HSE06 gives InAl2P2Sb in #156 (remark: doubtful) a calculated smallest direct gap of 0.336 eV. r²SCAN+rVV10 gives hexagonal SrNiO3 (at a pressure of 3 GPa) a calculated smallest direct gap of 1.818 eV. HSE06 predicts that AlGa4PAs4 in R3m has a calculated smallest direct gap of 1.738 eV. HSE06 gives Hf3N4 in #12 a calculated smallest direct gap of 1.939 eV. In the lab, Hf3N4 (I-43d) shows a band gap of 1.8 eV (at an unstated temperature, by x-ray absorption and emission). HSEsol predicts that ZrS2 in #166 (at a pressure of 1 GPa) has a calculated smallest direct gap of 2.278 eV. HSE06 gives Al2B3N5 in #160 (at a pressure of 5 GPa) a calculated smallest direct gap of 5.157 eV. HISS+SOC predicts that AlGeP in #156 has a calculated smallest direct gap of 2.016 eV. PBEsol predicts that CaSF in #12 (cell parameters taken from BaSF) has a calculated smallest direct gap of 1.648 eV. TPSS gives Hf2ZrTiO8 in C2/m (+0.5% biaxial strain in the (001) plane) a calculated smallest direct gap of 2.659 eV. M06 gives Ca2ScO3Cl in #129 a calculated smallest direct gap of 6.292 eV. GLLB-SC gives wurtzite GaP in #186 ((11-20) in-plane biaxial strain of -2.25%, no out-of-plane cell relaxation) a calculated smallest direct gap of 2.122 eV. As measured, GaP (P63mc) has a band gap of 2.19 eV (nanostructure, film, 10 K, photoluminescence excitation). HSE06 gives SrCO3 in #160 (+2% strain applied along the [1-100] axis) a calculated smallest direct gap of 6.486 eV, an energy relative to the unstrained cell of 1.820 meV/atom and a uniaxial stress, positive in tension of 2.210 GPa.